r2SCAN predicts that HoRhGe$_{2}$ (Immm) has a V$_{zz}$ at the Rh nucleus of -6.67 ×10²¹ V/m² and a (V$_{xx}$ − V$_{yy}$)/V$_{zz}$ at the Rh site of 0.80.
BEEF-vdW gives ThO2 (Fm-3m) an elastic stiffness coefficient c$_{33}$ of 342 GPa, an elastic stiffness coefficient c$_{44}$ of 64.7 GPa and an elastic stiffness coefficient c$_{66}$ of 64.7 GPa. In experiments on it, the C44 is 79.5 GPa (at room temperature, by time-domain Brillouin scattering, on a single crystal).
r2SCAN predicts that MnPtZn4 (Cmmm) has a first-neighbor distance r(Mn–Zn) of 2.68 Å, a first-neighbor distance r(Pt–Zn) of 2.70 Å and a nearest-neighbour Zn–Zn distance of 2.70 Å.
r2SCAN predicts that Sr$_{2}$PdGaN (P2$_{1}$/m) has a first-neighbor distance r(Ga–N) of 1.89 Å, a first-neighbor distance r(Pd–Ga) of 2.42 Å and a first-neighbor distance r(Sr–N) of 2.54 Å.
HSE06 predicts that BaCdSe2 (P63/mmc) has a calculated minimum direct band gap of 1.923 eV.
r2SCAN predicts that PbGeTeO$_{6}$ (P312) has a crystal density of 6.77 g/cm3, a ΔE vs. competing phases of -36 meV per atom and a cohesive energy of 4.33 eV atom⁻¹.
PBEsol gives Ti$_{4}$Si$_{2}$SnPb (P2/m) a Debye temperature from elastic constants of 296.4 K.
r2SCAN gives Ti$_{6}$O (P$\bar{3}$1m) (+1% biaxial strain in the (11-20) plane) (remark: without LO-TO splitting) a highest phonon wavenumber at q = 0 (without LO–TO splitting) of 499 cm-1.
HSEsol predicts that ErNiAs (F$\bar{4}$3m) has a magnetic moment of 1.00 μB per atom.
r2SCAN+U predicts that RbNa$_{2}$CrF$_{6}$ (P2$_{1}$/c) has a calculated E$_{g}$ (direct) of 4.24 eV.
r2SCAN+rVV10 with HSE06 band edges predicts that the tetragonal indium bismuthide (001)/cubic strontium sulfide (100) interface (remark: this method failed a lab check: a barrier's change between two metals on one substrate) has a barrier height Φ$_{Bn}$ of 2.15 eV and a barrier height Φ$_{Bp}$ of 1.26 eV.
r2SCAN predicts that Sc$_{4}$Fe (I4/m) (+1.5% uniaxial strain along [001]) has an average strain perpendicular to the loading direction of -0.448 %.